DFT results

SiTe2 [I-42d], -1.6% uniaxial strain along [001] by DFT-LDA (remark: doubtful: it relaxed to a cell whose proportions differ from the given one's by over 8%) → average volume per atom 30.6 Å3/atom
Ag2SnGeS4 [Pmn2_1] by r2SCAN meta-GGA → average volume per atom 23.4 Å3/atom
RbCdInI4Br2 [C2], +1.5% biaxial strain in the (001) plane by r2SCAN meta-GGA → average volume per atom 42.9 Å3/atom
CaTaIr2 [P4/mmm] by r2SCAN meta-GGA → average volume per atom 18.3 Å3/atom
BaLaAlTe4 [P21/m] by r2SCAN+rVV10 → average volume per atom 35.4 Å3/atom
Zr2Co [I4/mmm] by GGA-PBEsol → average volume per atom 17.6 Å3/atom; vs lab value: Zr2Co (I4/mcm): volume 18.62 Å³/atom (diffraction)
SmYGeBr2 [P3m1] by r2SCAN+rVV10 → average volume per atom 29.5 Å3/atom
KCaBiF6 [P-6] by r2SCAN meta-GGA → average volume per atom 13.8 Å3/atom
Na3BaSr2BiAs2 [Amm2] by r2SCAN+rVV10 → average volume per atom 29.6 Å3/atom
K5NaO2Cl2 [Amm2] by r2SCAN+rVV10 → average volume per atom 24.4 Å3/atom
SrCeV2O8 [I-4m2] by r2SCAN+U+rVV10 → average volume per atom 14.3 Å3/atom
Pa2PuS6 [C2/m] by r2SCAN+rVV10 → average volume per atom 27.8 Å3/atom